In the lab, undoped SnS (alpha-SnS, orthorhombic Pnma) shows a band gap of 1.05 eV. B1WC gives a rhenium-on-tin substitution in herzenbergite (tin(II) sulfide) (1 in 16) (remark: doubtful) a theoretical maximum gap around the Fermi energy of 0.756 eV and a theoretical E<sub>gap</sub> (HOMO-LUMO) of 0.756 eV.

PBEsol gives a neutral Zn antisite on the Cd site (ZnCd) (site 3 of 4) in monoclinic MgCd<sub>4</sub>Zn<sub>3</sub>S<sub>8</sub> in Cm (32-atom simulation cell) a theoretical maximum gap around the Fermi energy of 1.521 eV and a theoretical E<sub>gap</sub> (HOMO-LUMO) of 1.521 eV.

WC gives MgSc2GeO6 in R3 a theoretical maximum gap around the Fermi energy of 4.316 eV and a theoretical E<sub>gap</sub> (HOMO-LUMO) of 4.316 eV.

TPSSh predicts that monoclinic RbKFe<sub>2</sub>Se<sub>4</sub> in C2 has a theoretical maximum gap around the Fermi energy of 1.618 eV, a theoretical E<sub>gap</sub> (HOMO-LUMO) of 1.618 eV and a largest local magnetic moment (spin contribution) of 3.443 μB.

HSE06 predicts that Na substituting for Ca (4-fold site) in Ca3SnF2 in Cmcm (1 in 12) has a theoretical maximum gap around the Fermi energy of 1.271 eV, a theoretical E<sub>gap</sub> (HOMO-LUMO) of 0.000 eV, a cell spin magnetic moment of 1 μB and a largest local magnetic moment (spin contribution) of 0.200 μB.

PBEsol0 gives a Lu-on-Sc substitution (LuSc) in orthorhombic ScTaCo<sub>2</sub>Bi<sub>2</sub> in Pmn2<sub>1</sub> (1-in-4 replacement) a theoretical maximum gap around the Fermi energy of 1.726 eV and a theoretical E<sub>gap</sub> (HOMO-LUMO) of 1.726 eV.

HSE06 predicts that a neutral Zn vacancy (site 3 of 4) in CdZnO2 in Cm (32-atom cell) has a theoretical maximum gap around the Fermi energy of 0.914 eV, a theoretical E<sub>gap</sub> (HOMO-LUMO) of 0.183 eV, a cell spin magnetic moment of 2 μB and a largest local magnetic moment (spin contribution) of 0.557 μB.

CAM-B3LYP predicts that Hf2TiGeO8 in Pmmm has a theoretical maximum gap around the Fermi energy of 6.690 eV and a theoretical E<sub>gap</sub> (HOMO-LUMO) of 6.690 eV.

PBE0-1/3 gives a neutral F vacancy (VF) (site 1 of 3) in orthorhombic CsSnF<sub>3</sub> in Pnma (40-atom simulation cell) a theoretical maximum gap around the Fermi energy of 2.898 eV, a theoretical E<sub>gap</sub> (HOMO-LUMO) of 1.764 eV, a cell spin magnetic moment of 1 μB and a largest local magnetic moment (spin contribution) of 0.046 μB.

HSE06 predicts that a neutral Sb antisite on the Ga site (SbGa) (site 3 of 5) in monoclinic Ga<sub>5</sub>Al<sub>3</sub>Sb<sub>8</sub> in Cm (48-atom simulation cell) has a theoretical maximum gap around the Fermi energy of 0.366 eV, a theoretical E<sub>gap</sub> (HOMO-LUMO) of 0.158 eV, a cell spin magnetic moment of 0.000 μB and a largest local magnetic moment (spin contribution) of 0.000 μB.

DD-r2SCANH gives rhombohedral CdZn<sub>5</sub>Te<sub>6</sub> in R3 a theoretical maximum gap around the Fermi energy of 2.375 eV and a theoretical E<sub>gap</sub> (HOMO-LUMO) of 2.375 eV.

In the lab, undoped CaF2 (Fm-3m) shows a band gap of 12.0 eV (298 K). r2SCAN predicts that an O-on-F substitution (OF) in cubic CaF<sub>2</sub> (doped with 6.25% oxygen) has a theoretical maximum gap around the Fermi energy of 4.917 eV and a theoretical E<sub>gap</sub> (HOMO-LUMO) of 1.750 eV.

vdW-DF2 predicts that a neutral Zn vacancy (site 3 of 5) in MgZn5S2Se4 in Cm (24-atom cell) (remark: doubtful: the moment doesn't fit the electron count, so bands are partly filled on this k-mesh) has a theoretical maximum gap around the Fermi energy of 1.867 eV and a theoretical E<sub>gap</sub> (HOMO-LUMO) of 0.000 eV.

HSE06+D3(BJ) predicts that a Se-on-Cl substitution (SeCl) in triclinic Hg<sub>3</sub>As<sub>2</sub>Cl<sub>2</sub> in P-1 (1-in-10 replacement) has a theoretical maximum gap around the Fermi energy of 0.791 eV and a theoretical E<sub>gap</sub> (HOMO-LUMO) of 0.000 eV.

In experiments on CsK2Sb (cubic, AlCu2Mn type, Fm-3m), the band gap is 1.0 eV (p-type). HSE06 gives an As-on-Sb substitution (AsSb) in cubic CsK<sub>2</sub>Sb (1-in-8 replacement) a theoretical maximum gap around the Fermi energy of 1.541 eV and a theoretical E<sub>gap</sub> (HOMO-LUMO) of 1.541 eV.

HSE06 predicts that a Sr-on-Rb substitution (SrRb) (10-fold site) in rhombohedral Rb<sub>4</sub>SSe in R-3m (1-in-16 replacement) (remark: doubtful: the k-mesh, or the interpolation on it, may be too coarse) has a theoretical maximum gap around the Fermi energy of 2.047 eV.

r2SCAN predicts that the neutral Mg self-interstitial (Mg<sub>i</sub>) in trigonal CaMg<sub>2</sub>S<sub>3</sub> in P-3m1 (24-atom simulation cell) (remark: doubtful: the moment doesn't fit the electron count, so bands are partly filled on this k-mesh) has a theoretical maximum gap around the Fermi energy of 2.336 eV and a theoretical E<sub>gap</sub> (HOMO-LUMO) of 0.000 eV.

HSE06@PBE predicts that a neutral O vacancy (VO) in tetragonal CaTeO<sub>4</sub> in I4<sub>1</sub>/a (24-atom simulation cell) has a theoretical maximum gap around the Fermi energy of 3.777 eV and a theoretical E<sub>gap</sub> (HOMO-LUMO) of 3.777 eV.

HSE06 predicts that orthorhombic PbSe<sub>3</sub> in Pnma has a theoretical maximum gap around the Fermi energy of 0.436 eV and a theoretical E<sub>gap</sub> (HOMO-LUMO) of 0.436 eV.

HSE06 gives hexagonal W<sub>3</sub>MoSe<sub>2</sub>Te<sub>6</sub> in P-6m2 a theoretical maximum gap around the Fermi energy of 0.708 eV and a theoretical E<sub>gap</sub> (HOMO-LUMO) of 0.708 eV.

DSH predicts that a Zn-on-Al substitution (ZnAl) in tetragonal BeAl<sub>2</sub>SiN<sub>4</sub> in I-42m (1-in-16 replacement) has a theoretical maximum gap around the Fermi energy of 3.659 eV, a cell spin magnetic moment of 1 μB and a largest local magnetic moment (spin contribution) of 0.150 μB.

HSE06 gives a Ge-on-P substitution (GeP) (site 2 of 2) in triclinic Na<sub>2</sub>CaP<sub>2</sub>O<sub>7</sub> in P-1 (1-in-8 replacement) a theoretical maximum gap around the Fermi energy of 4.226 eV, a theoretical E<sub>gap</sub> (HOMO-LUMO) of 2.263 eV, a cell spin magnetic moment of 1 μB and a largest local magnetic moment (spin contribution) of 0.777 μB.

HSE06 gives a neutral Te antisite on the Se site (TeSe) (site 2 of 2) in monoclinic Ge<sub>6</sub>S<sub>3</sub>Se<sub>2</sub>Te in Cm (36-atom simulation cell) a theoretical maximum gap around the Fermi energy of 0.490 eV and a theoretical E<sub>gap</sub> (HOMO-LUMO) of 0.490 eV.

HSE06 gives Ge substituting for N (next to 3 Ca, 2 Hf and 1 Zr) in Ca3HfZr2N6 in C2/m (1 in 18) a theoretical maximum gap around the Fermi energy of 0.680 eV and a theoretical E<sub>gap</sub> (HOMO-LUMO) of 0.000 eV.

r2SCAN predicts that a Bi-on-Cd substitution (BiCd) (site 1 of 3) in monoclinic Cd<sub>2</sub>ZnTe<sub>3</sub> in C2 (doped with 25% bismuth) has a theoretical maximum gap around the Fermi energy of 0.749 eV and a theoretical E<sub>gap</sub> (HOMO-LUMO) of 0.000 eV.

HSE06 gives monoclinic Rb<sub>5</sub>RaK<sub>4</sub>Cu<sub>2</sub>Sb<sub>4</sub> in Cm (middle impurity pair) (remark: doubtful: a hybrid seldom loses a moment, so this one has probably kept a false state from its start) a theoretical maximum gap around the Fermi energy of 1.189 eV, a cell spin magnetic moment of 0.000 μB and a largest local magnetic moment (spin contribution) of 0.000 μB.

AM05 gives a neutral In vacancy (site 3 of 3) in KIn5S8 in C2/m (28-atom cell) (remark: doubtful: the cell, or its vacuum, may be too small for this result) a theoretical maximum gap around the Fermi energy of 1.131 eV and a theoretical E<sub>gap</sub> (HOMO-LUMO) of 0.048 eV.

When undoped Cs4PbBr6 (R-3c) is measured, the optical gap is 3.6 eV (powder, 295 K, diffuse reflectance). PBEsol predicts that an Au-on-Pb substitution (AuPb) in zero-dimensional perovskite Cs<sub>4</sub>PbBr<sub>6</sub> in R-3c (1-in-4 replacement) has a theoretical maximum gap around the Fermi energy of 2.380 eV and a theoretical E<sub>gap</sub> (HOMO-LUMO) of 0.385 eV.

DD-r2SCANH predicts that trigonal Bi<sub>2</sub>Se<sub>2</sub>ClI in P3m1 has a theoretical maximum gap around the Fermi energy of 1.799 eV and a theoretical E<sub>gap</sub> (HOMO-LUMO) of 1.799 eV.